Task: estimate the r²SCAN+rVV10 result for orthorhombic LuSAt in Pmmn.
Answer: effective mass of electrons in the layer plane 0.74 m0, electron DOS effective mass 2.1 m0, NC (300 K) 7.4e+19 cm⁻³, energy separation to the next conduction band 0.17 eV, mh* 0.44 m0 and in-plane hole effective mass 0.34 m0

Task: estimate the r²SCAN+rVV10 result for Sr2CaI6 in C2/m.
Answer: effective mass of electrons in the layer plane 0.58 m0, electron DOS effective mass 1.2 m0, NC (300 K) 3.3e+19 cm⁻³, energy separation to the next conduction band 0.31 eV, mh* 0.96 m0 and in-plane hole effective mass 1.8 m0

In experiments on GeS (Pnma), the hole mass is 1.59 m_e (orthorhombic layered, along b, 77 K, ARPES).
Task: estimate the r²SCAN+rVV10 result for orthorhombic GeS in Pnma.
Answer: effective mass of electrons in the layer plane 0.85 m0, electron DOS effective mass 0.77 m0, NC (300 K) 1.7e+19 cm⁻³, energy separation to the next conduction band 0.00 eV, mh* 1.0 m0 and in-plane hole effective mass 1.6 m0

Task: estimate the r²SCAN+rVV10 result for triclinic GaSe2 (gallium selenide) in P-1.
Answer: effective mass of electrons in the layer plane 0.26 m0, electron DOS effective mass 0.68 m0, NC (300 K) 1.4e+19 cm⁻³, energy separation to the next conduction band 0.36 eV, mh* 1.8 m0 and in-plane hole effective mass 1.4 m0

Q: What does r²SCAN+rVV10 give for Bi4SnS7 in P21/m?
A: The effective mass of electrons in the layer plane is 0.28 m0, the electron DOS effective mass is 0.81 m0, the NC (300 K) is 1.8e+19 cm⁻³, the energy separation to the next conduction band is 0.27 eV, the mh* is 0.69 m0 and the in-plane hole effective mass is 0.63 m0.

Q: What does r²SCAN+rVV10 give for C4H16I4N2O2Pb in P21/c?
A: The effective mass of electrons in the layer plane is 0.25 m0, the electron DOS effective mass is 1.4 m0, the NC (300 K) is 4e+19 cm⁻³, the energy separation to the next conduction band is 0.00 eV, the mh* is 0.49 m0 and the in-plane hole effective mass is 0.44 m0.

Q: What does r²SCAN+rVV10 give for triclinic C12H13O9Rb in P-1?
A: The effective mass of electrons in the layer plane is 13 m0, the electron DOS effective mass is 9.5 m0, the NC (300 K) is 7.4e+20 cm⁻³, the energy separation to the next conduction band is 0.01 eV, the mh* is 15 m0 and the in-plane hole effective mass is 15 m0.

Q: What does r²SCAN+rVV10 give for monoclinic ordered Hf0.5Zr0.5Se3 in Pm?
A: The effective mass of electrons in the layer plane is 0.27 m0, the electron DOS effective mass is 1.7 m0, the NC (300 K) is 5.7e+19 cm⁻³, the energy separation to the next conduction band is 0.18 eV, the mh* is 0.66 m0 and the in-plane hole effective mass is 0.48 m0.

Q: What does r²SCAN+U+rVV10 give for triclinic CrInSbF6 in P1?
A: The effective mass of electrons in the layer plane is 1.0 m0, the electron DOS effective mass is 1.4 m0, the NC (300 K) is 4.2e+19 cm⁻³, the energy separation to the next conduction band of the same spin is 0.52 eV, the opposite-spin CB edge relative to the overall CB minimum is 0.06 eV and the mh* is 3.4 m0.

Q: What does r²SCAN+rVV10 give for C7H4N3OTl in P-1?
A: The effective mass of electrons in the layer plane is 3.0 m0, the electron DOS effective mass is 2.7 m0, the NC (300 K) is 1.1e+20 cm⁻³, the energy separation to the next conduction band is 0.16 eV, the mh* is 9.2 m0 and the in-plane hole effective mass is 6.2 m0.

Q: What does r²SCAN+rVV10 give for YScBr6 in C2?
A: The effective mass of electrons in the layer plane is 2.3 m0, the electron DOS effective mass is 2.8 m0, the NC (300 K) is 1.2e+20 cm⁻³, the energy separation to the next conduction band is 0.05 eV, the mh* is 1.7 m0 and the in-plane hole effective mass is 4.0 m0.

Task: estimate the r²SCAN+rVV10 result for monoclinic ZnPSeS2 in C2/m.
Answer: effective mass of electrons in the layer plane 0.23 m0, electron DOS effective mass 0.30 m0, NC (300 K) 4.2e+18 cm⁻³, energy separation to the next conduction band 1.03 eV, mh* 0.72 m0 and in-plane hole effective mass 0.50 m0

Task: estimate the r²SCAN+rVV10 result for monoclinic Sr2CN2I2 in C2/m.
Answer: effective mass of electrons in the layer plane 0.45 m0, electron DOS effective mass 0.50 m0, NC (300 K) 8.8e+18 cm⁻³, energy separation to the next conduction band 0.24 eV, mh* 1.2 m0 and in-plane hole effective mass 1.0 m0

Q: What does r²SCAN+U+rVV10 give for CoMnO4 in Pmc21?
A: The effective mass of electrons in the layer plane is 1.2 m0, the electron DOS effective mass is 1.2 m0, the NC (300 K) is 3.3e+19 cm⁻³, the energy separation to the next conduction band of the same spin is 0.13 eV, the opposite-spin CB edge relative to the overall CB minimum is 0.15 eV and the mh* is 3.9 m0.

Q: What does r²SCAN+U+rVV10 give for monoclinic MnBrF in P21/m?
A: The effective mass of electrons in the layer plane is 0.42 m0, the electron DOS effective mass is 0.41 m0, the NC (300 K) is 6.7e+18 cm⁻³, the energy separation to the next conduction band of the same spin is 0.59 eV, the mh* is 1.4 m0 and the in-plane hole effective mass is 0.96 m0.

Q: What does r²SCAN+rVV10 give for β-Hg2MoO4 in P21/c?
A: The effective mass of electrons in the layer plane is 1.0 m0, the electron DOS effective mass is 4.8 m0, the NC (300 K) is 2.6e+20 cm⁻³, the energy separation to the next conduction band is 0.00 eV, the mh* is 0.96 m0 and the in-plane hole effective mass is 0.91 m0.